Crystal  Space group  Case  Method  Atomic volume [A^3/atom]  observed
monoclinic uranium hafnium oxide (UHf$_{2}$O$_{6}$)  C2/m, No. 12  -  MACE-MPA-0 (machine-learned potential)  14  -
Ni3S2  Cmcm  -  DFT (r2SCAN)  12  Ni3S2 (R32): volume 13.60 Å³/atom (diffraction)
Y2Pt9Zn  P4/mmm  -  DFT (r2SCAN)  16  -
cubic zinc copper sulfide (Zn$_{3}$CuS$_{4}$)  P$\bar{4}$3m, No. 215  -  DFT (PBEsol)  19  -
rhombohedral Cr-Al compound Cr$_{5}$Al$_{8}$  R3m, No. 160  -  DFT (r2SCAN)  15  volume 14.25 Å³/atom (diffraction)
GeMoSe5  P-1  -  r2SCAN+rVV10  26  -
orthorhombic AgIn$_{2}$AsS$_{2}$  Cmc2$_{1}$, No. 36  -  DFT (r2SCAN)  26  -
cubic europium iron hydride (Eu$_{2}$FeH$_{6}$)  Fm$\bar{3}$m, No. 225  +1% biaxial strain parallel to (001)  LC-ωPBE  11  -
monoclinic rubidium bismuth chloride (RbBiCl$_{4}$)  C2/c, No. 15  -  r2SCAN+rVV10  34  -
Hg2Ge2AsP3  C2  -  DFT (r2SCAN)  23  -
tetragonal Mg-Hf-Pd compound Mg$_{3}$HfPd$_{4}$  P4/mmm, No. 123  -  DFT (r2SCAN)  17  -
orthorhombic Ti-Nb-Mo compound TiNbMo$_{5}$  Fmm2, No. 42  -  PET-OMAD-S (machine-learned potential)  16  -
rhombohedral calcium manganese neptunium oxide (Ca$_{2}$MnNpO$_{6}$)  R$\bar{3}$, No. 148  -  r2SCAN+U  13  -
KNbMo2Si6N12  P-62m  -  DFT (r2SCAN)  12  -
tetragonal lanthanum gallium tin germanide (La$_{4}$GaSnGe$_{4}$)  P4/m, No. 83  -  DFT (PBEsol)  25  -
monoclinic gallium scandium aluminum oxide (Ga$_{2}$ScAlO$_{6}$)  C2/m, No. 12  -  SevenNet-0+D3(BJ) (machine-learned potential)  10  -
monoclinic La$_{2}$Si$_{3}$O$_{9}$  C2/c, No. 15  -  hybrid DFT (HSE06)  16  -
tetragonal Nb-Mo-Ir compound Nb$_{2}$MoIr  P4/mmm, No. 123  -  DFT (r2SCAN)  16  -
ThTa2O7  C2/m  -  DFT (r2SCAN)  12  -
orthorhombic Ta-Ti-V-Cu compound TaTi$_{3}$V$_{2}$Cu$_{2}$  Pmm2, No. 25  -  r2SCAN+D3(BJ)  14  -
tetragonal Y$_{8}$Ge$_{5}$Sb  I$\bar{4}$, No. 82  -  DFT (r2SCAN)  25  -
tetragonal In$_{2}$Al$_{2}$PAs$_{3}$  P$\bar{4}$m2, No. 115  -1% biaxial strain parallel to (110)  HSE12  25  -
Yb2Ti2O7  Fd-3m  -  AM05  11  volume 11.68 Å³/atom (diffraction)
C14 Laves phase YTc$_{2}$  -  -  DFT (r2SCAN)  18  volume 18.43 Å³/atom (diffraction)